Computed values

crystal	space group	theory	cell volume per atom [Å3/atom]	measured
SnCuAgS3	Cc	r2SCAN meta-GGA	22	-
rock-salt tin telluride	Fm-3m	DFT (PBE)	33	volume = 31.45 Å³/atom (diffraction)
2H-SiC	P63mc	DFT (PBEsol)	10	volume = 10.34 Å³/atom (diffraction)
VMoC2	P-3m1	PET-OMat-S (machine-learned potential)	10	-
BiOF	P42/m	HSE06 hybrid DFT	19	BiOF (P4/nmm): volume = 14.66 Å³/atom (diffraction)
beryllium silicon nitride	Pca2_1	HSE06 hybrid DFT	8	BeSiN2 (Pna21): volume = 8.36 Å³/atom (diffraction)
Ni6MgSi6	P6/mmm	r2SCAN meta-GGA	12	-
Zr2GeSiTe2	P-4m2	r²SCAN+rVV10	23	-
Si3GeO8	Immm	DFT (PBEsol)	8	-
OsYGe	P4/nmm	r2SCAN meta-GGA	20	-
wurtzite boron phosphide	P6_3mc	DFT (PBEsol)	12	BP (F-43m): volume = 11.68 Å³/atom (diffraction)
Al3P2As	I-4m2	DFT (PBEsol)	21	-